According to PBEsol, InAl5N6 (P3m1) (-1% biaxial strain in the (0001) plane) has a mean atomic volume of 11 Å^3/atom.
According to HSE06, Cs$_3$Tb$_2$TmS$_6$ (C2/m, #12) (remark: 4f levels left out) has a calculated band gap of 3.0 eV.
According to r2SCAN, PdCuGa (C2/m, #12) has a Pd 4d electron count per atom (filled states) of 9.3, a centroid of the occupied Pd 4d PDOS (E$_F$ = 0) of -3.48 eV, a Cu 3d electron count per atom (filled states) of 9.7, a centroid of the occupied Cu 3d PDOS (E$_F$ = 0) of -3.00 eV, a Ga 4s electron count per atom (filled states) of 1.2 and a centroid of the occupied Ga 4s PDOS (E$_F$ = 0) of -7.18 eV.
At the r2SCAN+rVV10 level, amorphous Ga40In32Zn28 oxide (remark: a learned potential made the glass) shows a ρ of 5.827 g/cm³, an E-modulus of 105.364 GPa, an average coordination number of the cations of 4.768, an average bond length d$_{avg}$ of 2.008 Å and an E$_{form}$ of -1.808 eV per atom.
According to HSE06, ZnSc$_2$Se$_4$ spinel has a calculated band gap of 1.0 eV. As measured, ZnSc2Se4 (Fd-3m) has a band gap of 1.35 eV (powder, diffuse reflectance).
According to r2SCAN+rVV10, Ba3AlSe4Cl (Pnma) has an E_above_hull of 0.0 meV/atom, an E$_{coh}$ of 4.69 eV per atom and a mass density of 4.81 g/cm³.
At the r2SCAN level, Pd$_6$Cu$_2$B (Fm$\bar{3}$m, #225) shows a formation energy from the elements of -0.2 eV per atom.
According to G0W0 with the Bethe-Salpeter equation (from r2SCAN), LiYS$_2$ (R$\bar{3}$m, #166) has an energy of the lowest-lying direct excitonic state at the G₀W₀+BSE level of 4.24 eV and a calculated binding energy of the exciton associated with the optical gap of 0.42 eV.